DFT results

cubic ordered Na0.75Li0.25 (Fm-3m) by PET-OMAD-S (machine-learned potential) (remark: doubtful) -> mean linear thermal expansion coefficient at 300 K 56.21 10⁻⁶/K, mean Grüneisen parameter at 300 K 1.216, heat capacity at constant pressure at 300 K 25.77 J/(mol K), entropy at 298.15 K 44.14 J/(mol K)
Au (gold) by DFT-PBEsol -> mean linear thermal expansion coefficient at 300 K 14.50 10⁻⁶/K, mean Grüneisen parameter at 300 K 3.180, heat capacity at constant pressure at 300 K 25.71 J/(mol K), entropy at 298.15 K 47.88 J/(mol K); vs experiment: linear thermal expansion coefficient 14.2 10⁻⁶/K (298 K, CRC Handbook value), Grüneisen parameter 2.9 (fcc, from thermal expansion, bulk modulus and heat capacity), heat capacity 25.6 J/(mol K) (300 K), standard entropy 47.4 J/(mol K) (298.15 K, evaluated compilation)
rock-salt RbBr (Fm-3m) by PET-OMAD-S (machine-learned potential) -> mean linear thermal expansion coefficient at 300 K 43.11 10⁻⁶/K, mean Grüneisen parameter at 300 K 1.655, heat capacity at constant pressure at 300 K 52.58 J/(mol K), entropy at 298.15 K 108.78 J/(mol K); vs experiment: linear thermal expansion coefficient 38 10⁻⁶/K (NaCl type), Grüneisen parameter 1.47 (300 K), heat capacity 51.2 J/(mol K) (283 K), standard entropy 110 J/(mol K) (298.15 K, evaluated compilation)
B1 zinc oxide (ZnO) by DFT-PBEsol -> mean linear thermal expansion coefficient at 300 K 13.79 10⁻⁶/K, mean Grüneisen parameter at 300 K 2.119, heat capacity at constant pressure at 300 K 44.24 J/(mol K), entropy at 298.15 K 48.10 J/(mol K); vs experiment: ZnO (Fm-3m): linear thermal expansion coefficient 15.9 10⁻⁶/K (nanostructure, 298 K, X-ray powder diffraction); ZnO (P63mc): Grüneisen parameter 0.81, standard entropy 44 J/(mol K) (298 K); ZnO (wurtzite, P63mc): heat capacity 40.26 J/(mol K) (298 K)